hexagonal K3Bi (P63/mmc): calculated and measured properties

Formation energy: measured: -226.5 kJ/mol, or -0.5869 eV/atom (formation enthalpy) | calculated: PBEsol -0.381 eV/atom; r2SCAN -0.511 eV/atom; PBE -0.388 eV/atom; PW91 -0.479 eV/atom; r2SCAN+rVV10 -0.507 eV/atom; PET-MAD-S 1.6 (machine-learned potential) -0.437 eV/atom; HSE06 -0.436 eV/atom; optB86b-vdW -0.426 eV/atom; PET-OMAD-S+D3(BJ) (machine-learned potential) -0.408 eV/atom; PET-OMAD-S (machine-learned potential) -0.381 eV/atom
Density: measured: 2.98 g/cm³ (hexagonal, calculated (X-ray) density) | calculated: PBEsol 3.07 g/cm³; r2SCAN+rVV10 3.07 g/cm³; optB86b-vdW 3.08 g/cm³; r2SCAN 2.99 g/cm³; HSE06 2.97 g/cm³; PBE 2.903 g/cm³
Lattice constant a: measured: 6.178 Å (Na3As type) | calculated: HSE06 6.189 Å; PBE 6.224 Å; r2SCAN 6.174 Å; PBEsol 6.122 Å
Entropy at 300 K: measured: 198 J/(mol K) (standard entropy, 298 K) | calculated: PBEsol 215.1 J/(K mol K3Bi); PET-OMAD-S (machine-learned potential) 214 J/(K mol K3Bi)
Lattice constant c: measured: 10.933 Å (Na3As type) | calculated: HSE06 10.99 Å; r2SCAN 10.95 Å; PBE 11.06 Å; PBEsol 10.88 Å
Volume: measured: 45.17 Å³/atom (diffraction) | calculated: PET-OMAD-S+D3(BJ) (machine-learned potential) 40.3 Å³/atom; PBEsol 44.12 Å³/atom; r2SCAN 45.22 Å³/atom; r2SCAN+rVV10 44.12 Å³/atom; PET-MAD-S 1.6 (machine-learned potential) 43.46 Å³/atom; revPBE 48.26 Å³/atom; HSE06 45.55 Å³/atom; PET-OMAD-S (machine-learned potential) 44.05 Å³/atom; optB86b-vdW 44.02 Å³/atom; PBE 46.37 Å³/atom; CHGNet 0.3.0+D3(BJ) (machine-learned potential) 43.36 Å³/atom; LDA 41.03 Å³/atom; PW91 45.72 Å³/atom